First-principles data

* Ho2Na3PrSe6 in C2/m, No. 12: r²SCAN+rVV10 distance to the next valence band 0.00 eV
* B2CaS4 in Cccm, No. 66: HSE06 hybrid DFT calculated least direct gap 3.30 eV, calculated band gap with spin-orbit coupling 3.26 eV
* Cr2Li3S6Zr in C2/m, No. 12: r2SCAN meta-GGA mean Bader charge (Li) 0.90 e, mean Bader charge (Cr) 1.35 e, mean Bader charge (Zr) 2.19 e, mean Bader charge (S) -1.27 e
* InO6TeY in P-31c, No. 163, at 600 K: r2SCAN meta-GGA cubic forces at classical thermal displacements percent of harmonic 19, four phonon percent of heat carrying phonons scattering 6, tunnelling percent of conductivity 9
* Ba3N2O12Si6 in P-3, No. 147: r2SCAN meta-GGA energy above hull 0.0 meV/atom, cohesive energy 6.31 eV/atom, density 4.18 g/cm³
* K2GeAs2 in Ibam: r²SCAN+rVV10 highest phonon frequency 279 cm-1, mean phonon frequency 133 cm-1, Debye temperature of the mean phonon frequency 255 K, widest phonon gap 7 cm-1, zero point energy 24.7 meV/atom, isochoric specific heat at 298 K 0.398 J/(g K)
* CsSe3TmZn in Cmcm, No. 63: r²SCAN+rVV10 bulk modulus 31 GPa
* Re(0001) on Nb2C(01−12) (anti-CdI2 structure): r²SCAN+rVV10 work of separation 4.06 J/m², work of adhesion (at most twice the metal's surface energy) 4.06 J/m², contact angle 75 degrees, spacing 2.01 Å
* La2Pd9Ti in P4/mmm, No. 123: r2SCAN meta-GGA (remark: metallic, and in good metals electrons carry most of the heat) bulk over shear modulus 2.49, longitudinal sound speed 4.50 km/s, transverse sound speed 2.30 km/s, mean sound speed 2.58 km/s, Debye temperature 297 K, minimum lattice thermal conductivity 0.76 W/(m K)
* Cl5P in C2/m, No. 12: r²SCAN+rVV10 energy of formation -0.82 eV per atom [measured: Cl5P (P4/n): formation enthalpy -443.5 kJ/mol (298 K)]
* TlNpO2(CO3) in P63/mmc: r2SCAN meta-GGA hole mass (in the ab plane) 40 m_e
* low-temperature orthorhombic La2NiO4: r²SCAN+U nearest neighbours (Ni–O) 1.97 Å, nearest neighbours (La–O) 2.34 Å
* HfFeGa2 in Pnma: r2SCAN meta-GGA largest spin moment within a sphere 2.43 μB, best other order less best altermagnet -8.2 meV per magnetic atom
* As7BrCuPS7 in P21/c, No. 14: r²SCAN+D3(BJ) lattice constant a 9.642 Å, lattice constant b 13.34 Å, lattice constant c 13.75 Å, β of the conventional cell 96.41 ° [measured: a = 9.63, b = 13.295, c = 13.738 Å (single crystal, 123 K, single-crystal X-ray diffraction, on the paper's own axes)]
* RbLiThCl6 in P-31c: r²SCAN+rVV10 electrons per atom (filled shells, Rb 4p) 6.0, band centre from the valence band top (filled shells, Rb 4p) -7.91 eV, electrons per atom (filled shells, Th 6d) 2.0, electrons per atom (filled shells, Th 5f) 0.6, band centre from the valence band top (filled shells, Th 5f) -0.53 eV, electrons per atom (filled shells, Cl 3p) 5.5
* (HCl)2(SeCl4) in C2/c: HSE06 hybrid DFT calculated least direct gap 3.85 eV, calculated band gap with spin-orbit coupling 3.73 eV
* Lu4Ru7Ge6 in Im-3m, neutral Ru vacancy (4-fold site), 34-atom cell, from the pure elements: r2SCAN meta-GGA defect formation energy 1.46 eV
* BIr6Nb2 in Fm-3m, No. 225, (211)-oriented surface: r2SCAN meta-GGA surface energy 2.48 J/m²
* Al3As5Ba3 in R-3c, No. 167, La_Ba, site 6a at 0 0 0.25: r²SCAN+rVV10 with HSE06 band edges unpaired electrons (charge +1) 0.00, unpaired electrons (charge 0) 1
* SnVO(PO4) in P-1: r²SCAN+U shear modulus 44.7 GPa, Young's modulus 113 GPa, Poisson ratio 0.27, density 4.60 g/cm³, hydrostatic bulk modulus 78.2 GPa, universal anisotropy index 1.3
* CrFeGe2 in P21, No. 4: r2SCAN meta-GGA states at the Fermi level 0.27 per eV per atom
* GaSr5Zn2 in I4/mcm, No. 140: r2SCAN meta-GGA (remark: metallic, and in good metals electrons carry most of the heat) bulk over shear modulus 1.70, longitudinal sound speed 3.37 km/s, transverse sound speed 1.94 km/s, mean sound speed 2.15 km/s, Debye temperature 195 K, minimum lattice thermal conductivity 0.37 W/(m K)
* PtGeS2Se in C2/m: AM05 (remark: doubtful: it includes the strain energy of another functional's geometry) energy of formation -0.29 eV per atom
* RbSe2Tb in R-3m, No. 166: r²SCAN+rVV10 shifted to the HSE06 gap refractive index at 589 nm (across c) 2.45, refractive index at 589 nm (along c) 2.30
* Sc3SbSe2 in C2/c: r2SCAN meta-GGA reflectance (450 nm) 32 %, reflectance (550 nm) 30 %, reflectance (633 nm) 27 %, reflectance (650 nm) 26 %
* Ag2InSr2 in P4/mbm, No. 127: r2SCAN meta-GGA lattice constant a 8.185 Å, lattice constant c 4.302 Å, density 5.828 g/cm³, mean distance to the nearest neighbour 3.023 Å, shortest distance between two atoms 2.785 Å
* Sr3Y2Sb4 in Pnma: r2SCAN meta-GGA density 4.73 g/cm³, energy above competing phases 93 meV/atom, cohesive energy 3.87 eV/atom, states at Fermi level 0.01 per eV per atom
* GaZn5 in P-62m, No. 189: r2SCAN meta-GGA mean Bader basin volume (Zn) 15.1 Å³, mean Bader basin volume (Ga) 16.9 Å³
* B2Co2MnNi in Fmm2, No. 42, +2.25% shear strain between [001] and [100]: r2SCAN meta-GGA density of states within about 0.2 eV of the Fermi level 0.294 states/eV per atom, spin polarisation near the Fermi level -26.42 %, largest spin moment on one atom 3.176 μB, energy relative to the unstrained cell 1.954 meV/atom, shear stress 3.083 GPa
* ordered Mg0.75Hg0.25Te in P-43m, No. 215: r²SCAN+rVV10 shifted to the HSE06 gap refractive index at long wavelengths 2.49, electronic permittivity 6.22, refractive index at 589 nm 2.88, onset of direct absorption at 1 per μm 2.01 eV, calculated onset above band gap 0.03 eV, onset of direct absorption at 10 per μm 2.65 eV
* AgAlS2 in R-3m, +2% biaxial strain in the (0001) plane, other dimensions held: mTASK calculated smallest direct gap 3.812 eV [measured: unstrained AgAlS2 (I-42d): band gap 3.13 eV (single crystal, room-temperature gap)]
* Mn3Pd20P6 in Fm-3m: r2SCAN meta-GGA field gradient Vzz (P) 1.80 ×10²¹ V/m², field gradient's asymmetry (P) 0.01